Calculated properties

Q: What does HSE03 give for rutile O₂Sn in P4₂/mnm, no. 136 ((001) in-plane biaxial strain of -0.5%)?
A: The calculated band gap is 2.5 eV.
In experiments on unstrained O2Sn (rutile, P42/mnm), the band gap is 3.7 eV.

Q: What does r²SCAN give for Ba₅Ca in P6₃/mmc, no. 194?
A: The calculated band gap is 0.0 eV.

Q: What does r2SCAN0 give for TiSiC2 in R3m (+2% uniaxial strain along [1-100])?
A: The calculated band gap is 2.8 eV.

Q: What does r²SCAN give for AgC₂KN₂ in P3̄1m, no. 162?
A: The calculated band gap is 3.1 eV.

Task: estimate the r2SCAN+rVV10 result for Cl₄K₂Zn in Pnma, no. 62.
Answer: calculated band gap 5.1 eV

Task: estimate the RPBE result for AlCu in P4/nmm, no. 129.
Answer: calculated band gap 0.0 eV
As measured, AlCu (C2/m) has a band gap of 0 eV (metallic, no gap).

Task: estimate the PBE result for AgBr₂Na in R3̄m, no. 166.
Answer: calculated band gap 2.1 eV

Task: estimate the HSE06 result for hexagonal diamond Si (pressure: 4 GPa).
Answer: calculated band gap 0.9 eV
In experiments on Si (4-layer polytype, P63/mmc) at ambient pressure, the band gap is 1.2 eV (optical transmission).

Q: What does r²SCAN give for B₄OTi₃ in R3̄m, no. 166?
A: The calculated band gap is 0.0 eV.

Task: estimate the HSE06 result for PtSSi in Pca2₁, no. 29.
Answer: calculated band gap 1.9 eV

Task: estimate the HSE06 result for Li4Mn2CuAs3 in P63/mmc.
Answer: calculated band gap 0.8 eV

Task: estimate the HSE06 result for H₃Sr₂ in P6₃/mmc, no. 194.
Answer: calculated band gap 0.0 eV

Q: What does HSEsol give for GeO₇Sc₂Si in Cm, no. 8 (in the Y₂GeSiO₇ lattice)?
A: The calculated band gap is 5.7 eV.

Q: What does r²SCAN give for O₈V₂Zn₃ in R3̄m, no. 166?
A: The calculated band gap is 3.1 eV.
In the lab, O8V2Zn3 (Cmce) shows a band gap of 2.96 eV (powder, UV-vis absorption edge with integrating sphere).

Q: What does GW (G0W0 from r2SCAN) give for AsGeSe in C2/m, no. 12 (start: r²SCAN)?
A: The calculated band gap is 1.8 eV.

Q: What does HSE06 give for AlBN₂ in Pna2₁, no. 33?
A: The calculated band gap is 6.3 eV.